With DFT-r2SCAN, we obtain for the (11-21) surface of AlSb [P63mc] (remark: may be polar) a surface energy per unit area of 0.78 J/m^2.

With r2SCAN+SOC, we obtain for PbTe [Cmcm, orthorhombic] a hole-band spin splitting of 0.00 meV, a k-linear spin-splitting coefficient of the valence band of 0.00 eV Å, a spin-orbit-induced spin splitting in the conduction band of 0.00 meV and a spin-splitting coefficient α for conduction electrons of 0.00 eV Å.

Calculations on BaSrGe [Pnma, orthorhombic] with r2SCAN+SOC (remark: The undoped crystal's own electrons and holes change the coefficient by 10 μV/K or more up to 10¹⁸ per cm³ at 300 K, up to 10¹⁹ at 600 K and up to 10²⁰ at 900 K, and the second set's often at heavier doping and lower temperature too. Those values, of which some even have their sign reversed, hang on the gap, and on giving electrons and holes the same relaxation time. r2SCAN usually makes a gap too narrow. HSE06 gives these bands a gap of 0.36 eV) yield a 300 K conductivity-to-relaxation-time ratio (undoped) of 0.030 ×10¹⁸ per Ω m s, a 600 K conductivity-to-relaxation-time ratio (undoped) of 0.46 ×10¹⁸ per Ω m s and a 900 K conductivity-to-relaxation-time ratio (undoped) of 1.4 ×10¹⁸ per Ω m s.

Calculations on ordered Sc$_3$SiSe$_{1.5}$S$_{0.5}$ [C2/m, monoclinic] with DFT-r2SCAN yield a shear elastic modulus of 56.9 GPa, an E-modulus of 140 GPa, a Poisson's ratio of 0.23, a ρ of 4.10 g/cm^3, a bulk modulus (K) of 85.5 GPa and an elastic anisotropy (universal index) of 0.44.

Calculations on CO$_2$ [P4$_2$/mnm, tetragonal] (at a pressure of 1 GPa) with r2SCAN+D3(BJ) yield a volume of 12.9 Å³/atom. In experiments on CO2 (Pa-3) at ambient pressure, the volume is 14.82 Å³/atom (150 K, diffraction).

Calculations on Ra$_3$Te$_2$Se [P$\bar{3}$m1, trigonal] with r2SCAN+rVV10 yield a Ra–Se nearest-neighbor distance of 3.45 Å and a Ra–Te nearest-neighbor distance of 3.58 Å.

With r2SCAN+rVV10, we obtain for K2YBiTe4 [P2/m] an occupation n_5s per Te atom of 1.8, a Te 5s-band center vs. VBM (occupied states) of -9.84 eV, an occupation n_5p per Te atom of 4.8 and a Te 5p-band center vs. VBM (occupied states) of -1.35 eV.

Calculations on Ru$_4$RhNi [P3m1, trigonal] with DFT-PBEsol yield a D(E) averaged from about 0.2 eV below to about 0.2 eV above E$_F$ of 1.023 states/eV per atom.

With WC, we obtain for ordered Hg$_{0.5}$Zn$_{0.5}$Se$_{0.75}$Te$_{0.25}$ [C2, monoclinic] a calculated band gap of 0.00 eV.

With PET-OMat-S (machine-learned potential), we obtain for Hf2FeCo3 [P63/mmc] a volume of 13.6 Å³/atom.

With DFT-HSE06, we obtain for Ag substituting for Pd in K2PdF6 [P-3m1] (1 in 6) a calculated largest E$_g$ near the Fermi energy of 1.481 eV, a calculated energy of the lowest unoccupied state relative to the highest occupied state of 1.456 eV, a net μ$_{spin}$ per cell of 1 μB and a maximum spin magnetic moment on a single atom of 0.371 μB.

Calculations on NiCuAu$_6$ [I4/mmm, tetragonal] with DFT-r2SCAN (remark: metallic, and in good metals electrons carry most of the heat) yield a Pugh ratio (K/G) of 6.65, a longitudinal acoustic velocity of 3.34 km/s, a v$_t$ of 1.18 km/s, a v$_m$ of 1.34 km/s, a T$_D$ of 159 K and a minimum phonon thermal conductivity of 0.50 W/mK.

With DFT-r2SCAN, we obtain for Li$_2$PdO$_2$ [Immm, orthorhombic] (T = 300 K) a median group velocity v$_g$ of the heat carriers in the direction of maximum thermal conductivity of 3.5 km/s and a median lifetime of phonons carrying heat along the best-conducting direction of 7.6 ps.

Calculations on K3VO2S2 [P21/c] with DFT-r2SCAN yield an energy above the hull (EAH) of 0.0 meV atom⁻¹, a cohesive energy of 4.28 eV per atom and a ρ of 2.31 g/cm^3.

Calculations on Sr$_2$Fe$_2$OS$_2$F$_2$ [I4/mmm, tetragonal] (T = 300 K) with DFT-r2SCAN yield a median phonon group velocity (heat-carrying modes, minimum-κ direction) of 2.4 km/s and a median τ$_{ph}$ (heat carriers, lowest-κ direction) of 13 ps.

With r2SCAN+rVV10, we obtain for Ba$_6$Te$_3$SCl$_2$ [C2/m, monoclinic] a magnitude of the Cl quadrupole coupling constant of 3.02 MHz and a highest NQR transition frequency for Cl of 1.51 MHz.

Calculations on a GaN channel with an a-Si$_{0.8}$Sr$_{0.2}$O$_{1.8}$ dielectric with r2SCAN with hybrid band edges (remark: a learned potential made the glass; this method failed a lab check: barrier for electrons) yield a CBO (Si$_{0.8}$Sr$_{0.2}$O$_{1.8}$ relative to GaN) of 3.203 eV.

With r2SCAN with HSE06 band edges, we obtain for a vacancy on the Ba sublattice in barium tetragermanate-type BaSi$_4$O$_9$ [P321, trigonal] (at the defect's most favorable μ limit) (remark: further charges may be stable) a formation energy (E$_F$ = E$_g$/2) of 1.36 eV.

With DFT-HSE06, we obtain for RbHClF [Ima2, orthorhombic] a calculated band gap of 6.41 eV.

Calculations on electrons in the conduction band of Ca$_2$V$_2$O$_7$ [P$\bar{1}$, triclinic] with r2SCAN+SOC (remark: The electrons are so heavy that they may hop rather than move in bands, which the calculation assumes) yield a thermoelectric power at 300 K and a carrier density of 1e+18 cm⁻³ of -783 μV K⁻¹, a thermoelectric power at 300 K and a carrier density of 1e+19 cm⁻³ of -585 μV K⁻¹, a thermoelectric power at 300 K and a carrier density of 1e+20 cm⁻³ of -386 μV K⁻¹ and a thermoelectric power at 300 K and a carrier density of 1e+21 cm⁻³ of -185 μV K⁻¹.

Calculations on CsFe$_3$(SeO$_3$)$_2$F$_6$ [P$\bar{3}$m1, trigonal] with r2SCAN+U yield an occupation n_2p per O atom of 4.9, an O 2p-band center vs. VBM (occupied states) of -2.33 eV, an occupation n_2p per F atom of 5.7 and a F 2p-band center vs. VBM (occupied states) of -3.49 eV.

Calculations on TlBiS$_2$ [R3m, rhombohedral] with DFT-PBEsol yield a lowest Γ-point phonon frequency excluding acoustic modes (imaginary reported as negative) of 41.55 1/cm.

With r2SCAN+SOC, we obtain for stannite-type Cu$_2$ZnGeTe$_4$ (remark: The undoped crystal's own electrons and holes change the coefficient by 10 μV/K or more up to 10²⁰ per cm³ at 300 K, up to 10²⁰ at 600 K and up to 10²⁰ at 900 K, and the second set's often at heavier doping and lower temperature too. Those values, of which some even have their sign reversed, hang on the overlap, and on giving electrons and holes the same relaxation time. r2SCAN can close a real gap. HSE06 gives these bands a gap of 0.22 eV) an intrinsic thermopower at 300 K with a scattering rate proportional to the density of states of -23 μV K⁻¹, an intrinsic thermopower at 600 K with a scattering rate proportional to the density of states of -32 μV K⁻¹ and an intrinsic thermopower at 900 K with a scattering rate proportional to the density of states of -25 μV K⁻¹.

Calculations on amorphous Si49Al22B21Zn8 oxide with r2SCAN with HSE06's shift (remark: a learned potential made the glass) yield a calculated optical gap E$_{opt}$ from Tauc extrapolation of 6.253 eV and a n at 633 nm of 1.538.